TaGe2 in I4/mcm by HSE06 → calculated band-gap energy 0.00 eV; vs observed: TaGe2 (phase not stated): band gap = 0 eV (metallic, no gap)
PbSeS in P21212, 2 + 2 superlattice by GW (G0W0@HSE06) → calculated band-gap energy 1.14 eV
strontium magnesium lead nitride (SrMg3PbN4) in P1, ordered Cm structure with 36% unlike-atom pairs by GW (G0W0@r2SCAN) (remark: doubtful: a label or description may not fit the structure that was computed) → calculated band-gap energy 1.26 eV
ordered Sn0.5Si3.5Ge3C in R3m by HSE06 → calculated band-gap energy 0.00 eV
yttrium indium bromide (YIn4Br7) in C2/m by r2SCAN+rVV10 → calculated band-gap energy 2.19 eV
ZnGa4P4S in R3m by r2SCAN+rVV10 → calculated band-gap energy 0.89 eV
lithium cadmium telluride (Li2CdTe2) in P2_1/m by GW (G0W0@HSE06) → calculated band-gap energy 1.74 eV
Na3Sc3TeS8 in R-3m by HSE06 → calculated band-gap energy 2.28 eV
strontium cerium aluminum sulfide (SrCeAlS4) in P2_1/m by HSE06 → calculated band-gap energy 2.62 eV
palladium silver telluride (Pd5Ag2Te) in I4mm, -1.2% uniaxial deformation along [001] by rSCAN → calculated band-gap energy 0.00 eV
Ba3Zn2Sc2As2O5 in I4/mmm by HSE06 → calculated band-gap energy 1.18 eV
Cu2CdSiSe2Te2 in C2 by HSE12 → calculated band-gap energy 1.63 eV
strontium copper aluminum telluride (SrCuAlTe3) in P2_1/m by HSE06 → calculated band-gap energy 0.90 eV
sodium titanium phosphide (Na8TiP4) in Fd-3m by HSE06 → calculated band-gap energy 2.08 eV
W-Ni compound WNi8 in I4/mmm, +2.4% uniaxial deformation along [100] by HSE06 → calculated band-gap energy 0.00 eV
Sc11Sb3O24 in P1 by HSE06 → calculated band-gap energy 4.72 eV
ordered Mg1.5Hg0.5MnTe3 in P3m1 by HSE06 (remark: not the ground state) → calculated band-gap energy 1.38 eV
PbYbCuSe3 in Cmcm by HSE06 → calculated band-gap energy 0.89 eV
Cd5Se4Te in R-3m by HSE06 → calculated band-gap energy 0.00 eV; vs observed: CdSe0.8Te0.2 (alloy, P63mc): band gap = 1.56 eV (film, optical absorption)
calcium nickel zinc phosphide (Ca3Ni2Zn2P4) in P-3m1 by r2SCAN → calculated band-gap energy 0.00 eV
N in P6_3/mmc, +3% uniaxial deformation along [11-20] by DD-PBE0 → calculated band-gap energy 14.49 eV; vs observed: N2 (Pa-3): optical gap = 8.5 eV (film, 6 K, VUV absorption)
Pt-Pd-In compound Pt2PdIn4, (10-11)-oriented slab, thickness t ≈ 7 Å (ordered-cell indices), Ga substitution at the outermost In sites by HSE06 → calculated band-gap energy 0.00 eV
niobium titanium indium boride (NbTi2InB) in P4/mmm, fixed HfTi2InB cell by HSE06 → calculated band-gap energy 0.00 eV
yttrium copper zinc arsenide (YCuZnAs2) in P3m1 by HSEsol → calculated band-gap energy 0.42 eV
Cu2MoSe4 in I-42m, sheet, 4 layers by r2SCAN+rVV10 → calculated band-gap energy 1.05 eV
In4SeS2 in R-3m by r2SCAN+SOC → calculated band-gap energy 0.00 eV
Hf2NSe in P6_3/mmc by HSE12s+SOC → calculated band-gap energy 0.00 eV
rubidium indium plutonium oxide (Rb2InPuO6) in Fm-3m by HSE06 → calculated band-gap energy 2.61 eV
RaTeSe2 in Pm by HSE06 → calculated band-gap energy 0.00 eV
CuAlSiTe4 in Pc by HSE06 → calculated band-gap energy 1.17 eV
Cd2La2CuAgP4 in Cm, fixed Mg2La2CuAgP4 cell by r2SCAN+rVV10 → calculated band-gap energy 0.57 eV
sodium cadmium iridium fluoride (Na2CdIrF8) in Cmmm by HSE06 → calculated band-gap energy 2.21 eV